First-principles data

Task: estimate the r2SCAN meta-GGA result for LiSc2SnO in P4/mmm.
Answer: real part of the dielectric function at 633 nm 7.1 and optical dielectric constant (imaginary part, 633 nm) 12

Task: estimate the r2SCAN meta-GGA result for Bi2InS4 in Pbam.
Answer: interband contribution to ε2 at 3 eV 14 and interband contribution to ε2 at 5 eV 9.8

Task: estimate the r2SCAN meta-GGA result for Fe3Pt2 in P4/mmm.
Answer: Fe 3d projected DOS at the Fermi level (states/eV per Fe atom) 0.74 and Pt 5d projected DOS at the Fermi level (states/eV per Pt atom) 0.22

Task: estimate the r²SCAN+U result for NaAc2MnO6 in P2_1/c.
Answer: g(EF) 0.65 per eV per atom

Task: estimate the r2SCAN meta-GGA result for Rh5Pt3 in P4/mmm (remark: metallic, and in good metals electrons carry most of the heat).
Answer: B/G 2.11, longitudinal sound velocity 5.25 km/s, transverse sound velocity 2.83 km/s, average acoustic velocity 3.16 km/s, ΘD 388 K and minimum lattice thermal conductivity 1.0 W/(m·K)

Q: What does r2SCAN meta-GGA give for a (110)-oriented surface of LaZn4 in Cmcm (5.3 Å film)?
A: The average nearest-neighbour interatomic distance is 2.578 Å, the distance between the top and bottom atomic planes of the slab is 2.963 Å and the minimum nearest-neighbour distance is 2.429 Å.

Task: estimate the HSEsol result for BaAg2GeTe4 in I222.
Answer: heat of formation -0.61 eV/atom

Task: estimate the r²SCAN+rVV10 result for Ni5SiS2 in I4/mmm.
Answer: Ni 3d projected DOS at the Fermi level (states/eV per Ni atom) 0.44, Si 3p projected DOS at the Fermi level (states/eV per Si atom) 0.14 and S 3p projected DOS at the Fermi level (states/eV per S atom) 0.35

Task: estimate the r²SCAN+rVV10 result for Ba2FeSbS5 in Pnma.
Answer: vibrational Helmholtz energy A_vib at 50 K 31 meV atom⁻¹, vibrational Helmholtz energy A_vib at 100 K 27 meV atom⁻¹, vibrational Helmholtz energy A_vib at 200 K 6 meV atom⁻¹, vibrational Helmholtz energy A_vib at 298 K -25 meV atom⁻¹, vibrational Helmholtz energy A_vib at 600 K -164 meV atom⁻¹ and vibrational Helmholtz energy A_vib at 1000 K -407 meV atom⁻¹

Q: What does r²SCAN+rVV10 give for SiO2-GeO2-Na2O glass (28.4 mol% GeO2 and 5.3 mol% Na2O, balance SiO2) (remark: a learned potential made the glass)?
A: The high-frequency relative permittivity (ε∞) is 2.30 and the ε_static is 4.92.

Task: estimate the r2SCAN meta-GGA result for PtGe4 in Ccce.
Answer: modulus of rigidity 57.8 GPa, Young's modulus (Y) 145 GPa, Poisson's ratio σ 0.25, ρ 9.07 g/cm3, bulk modulus B 96.4 GPa and universal elastic anisotropy (AU) 0.34

Q: What does rVV10 give for C13H12Cl2N2OZn in P-1 (remark: doubtful: the cell isn't fully relaxed)?
A: The average volume per atom is 11.1 Å³/atom.
As measured, C13H12Cl2N2OZn (P-1) has a volume of 11.85 Å³/atom (293 K, diffraction).

Q: What does r2SCAN meta-GGA give for Y2TiRh4Ge3 in P-4m2?
A: The colour parameter L* is 76, the a* is 1, the b* is 0.00 and the metric chroma C*ab is 1.

Task: estimate the PET-MAD (a learned potential that was trained on r²SCAN), at its own relaxed structure and not DFT's result for In2Te3 in Imm2.
Answer: average volume per atom 36.9 Å³/atom
When In2Te3 (F-43m) is measured, the volume is 35.18 Å³/atom (diffraction).

Q: What does r2SCAN meta-GGA give for Na3Ca2TaO6 in C2/m?
A: The electron DOS effective mass is 1.3 m₀, the effective density of states in the conduction band at 300 K is 3.6e+19 cm⁻³, the spacing of the two lowest CBs is 0.46 eV, the hole effective mass is 4.4 m₀, the hole DOS effective mass is 13 m₀ and the Nv at 300 K is 1.1e+21 cm⁻³.

Task: estimate the r2SCAN meta-GGA result for Sr3Pd3Ga2 in Pnma.
Answer: g(EF) 0.34 per eV per atom

Q: What does r2SCAN meta-GGA give for Cs2RbAl3F12 in R-3m?
A: The ΔE(VB1–VB2) is 0.00 eV.

Q: What does DFT-LDA give for ordered Hg0.5Mg0.5Se in Pmc2_1 (+3.6% biaxial strain in the (001) plane)?
A: The E(ε) − E(0) is 15.94 meV atom⁻¹ and the mean in-plane normal stress in the tension-positive convention is 2.537 GPa.

Q: What does r2SCAN meta-GGA give for AgZnF5 in P-1?
A: The minimum Zn–F interatomic distance is 1.87 Å and the minimum Ag–F interatomic distance is 1.93 Å.

Q: What does r²SCAN+U give for Ca2CrWO6 in P-1?
A: The Nv at 300 K is 3.2e+20 cm⁻³, the energy offset ΔE to the next same-spin valence band is 0.01 eV and the E_VBM − E_VBM(opposite spin) is 1.32 eV.

Q: What does r2SCAN meta-GGA give for YRhGe in Pnma?
A: The g(EF) is 0.40 per eV per atom.

Q: What does r2SCAN meta-GGA give for Bi2RuO6 in P4_2/mnm (at 300 K) (remark: metallic, and in good metals electrons carry most of the heat; the lattice part leaves out scattering by electrons, so may be too high)?
A: The phonon thermal conductivity is 3.2 W/(m·K), the lattice contribution to thermal conductivity in the isotopically pure limit is 3.2 W/(m·K), the phonon thermal conductivity κph in grains of size 100 nm is 2.7 W/(m·K), the lattice thermal diffusivity (D_lat) is 1.3 mm²/s, the volumetric heat capacity at constant volume is 2.51 MJ/(m³ K) and the heat-capacity-weighted mean anharmonic linewidth relative to frequency (%) is 4.0.

Q: What does r2SCAN meta-GGA give for CsCeF5 in Immm?
A: The energy above the hull (EAH) is 94 meV atom⁻¹, the E_coh per atom is 4.99 eV/atom and the ρ is 3.20 g/cm3.

Q: What does r²SCAN with HSE06 band edges give for a cerium-on-magnesium substitution in inverse spinel magnesium gallate in Imma (in the growth that favours it most) (remark: further charges may be stable)?
A: The E_f(q = +2, EF = E_VBM) is -3.30 eV.